Computed values

compound & space group & case & method & remark & result & measured \\
\hline
ZnGeO3 & Pnma & at 600 K & r2SCAN & - & lattice thermal conductivity κL 3.6 W/m·K; isotopically pure lattice thermal conductivity 3.6 W/m·K; lattice thermal conductivity including grain-boundary scattering (100 nm grains) 3.1 W/m·K; lattice thermal diffusivity 0.87 mm²/s; volumetric heat capacity at constant volume 4.12 MJ/(m³ K); heat-capacity-weighted anharmonic linewidth (% of frequency) 5.7 & - \\
RhSbO6Te & P1 & - & r²SCAN+rVV10 & - & net magnetization 0.00 Bohr magnetons per atom & - \\
Al5Rh4Nb & P4/mmm & - & r2SCAN & - & V/N 13.9 Å^3/atom & - \\
MoV6Ge & Cmmm & - & r2SCAN & - & elastic constant C11 298 GPa; elastic constant C12 160 GPa; elastic constant C13 157 GPa; elastic constant C22 290 GPa; elastic constant C23 156 GPa; elastic constant C33 287 GPa & - \\
C7H3NO4Pb & P21/c & - & r²SCAN+rVV10 & - & effective mass of electrons in the layer plane 4.0 m_e; density of states effective mass for electrons 8.2 m_e; effective density of states in the conduction band at 300 K 5.9e+20 cm⁻³; CB1–CB2 separation 0.00 eV; valence-band hole effective mass 6.4 m_e; in-plane hole mass 5.8 m_e & - \\
HfAuIn & F-43m & - & r2SCAN & signs depend on the cell's orientation & second harmonic generation (SHG) coefficient d14 -213 pm/V & - \\
Ni4Ti2ZrSb4 & I-42m & - & r2SCAN & - & Zr 4d orbital occupancy per atom 3.2; occupied Zr 4d band center relative to the valence band maximum -2.24 eV; Ti 3d orbital occupancy per atom 2.9; occupied Ti 3d band center relative to the valence band maximum -1.72 eV; Ni 3d orbital occupancy per atom 8.9; occupied Ni 3d band center relative to the valence band maximum -1.97 eV & - \\
BiPbAu & F-43m & - & PBEsol & - & min. optical phonon freq. at Γ (imag. as negative) 73.69 cm-1 & - \\
ZnIr5NiLi3 & Cm & - & PBEsol & - & V/N 13.0 Å^3/atom & - \\
InYOSe2 & P4/nmm & - & r2SCAN & - & min. optical phonon freq. at Γ (imag. as negative) 26.26 cm-1 & - \\
Sr4Ti3O10 & I4/mmm & holes & HSE06 with spin–orbit coupling & - & thermopower S with 1e+18 carriers/cm³ at 600 K 791 uV/K; thermopower S with 1e+19 carriers/cm³ at 600 K 593 uV/K; thermopower S with 1e+20 carriers/cm³ at 600 K 396 uV/K; thermopower S with 1e+21 carriers/cm³ at 600 K 207 uV/K & - \\
NbScSr2O6 & P21/c & - & r2SCAN & - & V/N 13.1 Å^3/atom & - \\
Ca3Sb2 & P-3m1 & - & r²SCAN+rVV10 & - & Ca RMS displacement per axis at 0 K 0.058 Å; Sb RMS displacement per axis at 0 K 0.043 Å & - \\
Ge–Te–S glass (6 at.% Ge, 44 at.% Te and 50 at.% S) & - & - & r²SCAN+rVV10 & a learned potential made the glass; this method failed its lab check; its conductivities tend to be low & 600 K thermal conductivity by the Allen-Feldman (AF) method 0.141 W/m·K & - \\
CuRh4Ge2 & R-3m & - & r2SCAN & - & mean Bader atomic volume of rhodium 16.2 Å3; mean Bader atomic volume of copper 9.7 Å3; mean Bader atomic volume of germanium 12.1 Å3 & - \\
Pt3Pd2La & P6/mmm & - & r2SCAN & - & (ρλ)_max (worst transport axis) 14.4 ×10⁻¹⁶ Ω m² & - \\
SnIrRuSc & F-43m & - & HSE06 & - & calculated E_gap with SO coupling 0.00 eV & - \\
TiTaRh2 & P4/mmm & - & r2SCAN & - & Vzz(Ti) 0.89 ×10²¹ V/m²; asymmetry parameter of the electric field gradient at Ti 0.05; magnitude of the Ti quadrupole coupling constant 5.34 MHz; frequency of the uppermost Ti NQR line 1.14 MHz; Vzz(Ta) -4.73 ×10²¹ V/m²; asymmetry parameter of the electric field gradient at Ta 0.06 & - \\
PtPdEu2Ge6 & Amm2 & - & PBEsol & - & net magnetization 1.35 Bohr magnetons per atom & - \\
Al7Hf6 & R-3m & - & r2SCAN & - & elastic constant C11 261 GPa; elastic constant C12 51.0 GPa; elastic constant C13 65.7 GPa; elastic constant C33 237 GPa; elastic constant C44 95.4 GPa; elastic constant C14 -4.1 GPa & - \\
CrPrGe3 & P63/mmc & - & r2SCAN & - & praseodymium 5d density of states at the Fermi energy per eV per praseodymium atom 0.22; chromium 3d density of states at the Fermi energy per eV per chromium atom 0.44; germanium 4s density of states at the Fermi energy per eV per germanium atom 0.032; germanium 4p density of states at the Fermi energy per eV per germanium atom 0.13 & - \\
NiAs-type BaO & P63/mmc & - & HSE06 & - & min. optical phonon freq. at Γ (imag. as negative) 76.99 cm-1 & - \\
mullite-type Ga4Bi2O9 & - & - & SCAN & - & V/N 13.0 Å^3/atom & volume = 12.95 Å³/atom (300 K, diffraction) \\
β-Al0.75In0.5Ga0.75O3/β-Al0.25In0.5Ga1.25O3 on β-Al0.75In0.5Ga0.75O3(010) & - & - & a dielectric-dependent hybrid with spin–orbit coupling & this method failed a lab check: barrier for holes & hole barrier from β-Al0.75In0.5Ga0.75O3 into β-Al0.25In0.5Ga1.25O3 -0.110 eV & - \\
Cr3C & Pnma & - & r2SCAN & - & V/N 9.7 Å^3/atom & - \\
C12H16O4 & P-1 & - & r²SCAN+rVV10 & - & hole effective mass along a direction 18° from [1−1−1] 8.1 m_e; hole effective mass along a direction 21° from [1−11] 8.9 m_e & - \\
HgZn2CdSe3Te & Cm & Cm-type order, 50% pairs of dissimilar atoms & GW (G0W0@r²SCAN) & - & calculated bandgap 1.01 eV & - \\
ScAu2FeO6 & C2/c & - & r²SCAN+U & - & net magnetization 0.00 Bohr magnetons per atom & - \\
InSb2S4Cl & C2/m & - & B3LYP & - & cell parameter a 21.524 Å; unit cell dimension b 3.917 Å; c 12.801 Å; crystallographic angle β 121.63 degrees & a = 19.877, b = 3.852, c = 11.484 Å (293 K, X-ray diffraction, on the paper's own axes) \\
K2GaCl5 & I4mm & - & BLYP & doubtful & orientationally averaged effective hole mass (harmonic average) 2.916 m_e & - \\
Ca2La2Ir & P4/mmm & - & r2SCAN & - & mean Bader atomic volume of calcium 30.2 Å3; mean Bader atomic volume of lanthanum 39.2 Å3; mean Bader atomic volume of iridium 46.4 Å3 & - \\
La2CoGaSn & P4/mmm & 119Sn Mössbauer spectrum & r2SCAN & - & chemical isomer shift of tin relative to SnO2 or CaSnO3 2.06 mm/s; tin quadrupole splitting Δ 0.83 mm/s; Vzz(Sn) -10.0 ×10²¹ V/m²; asymmetry parameter of the electric field gradient at Sn 0.00 & - \\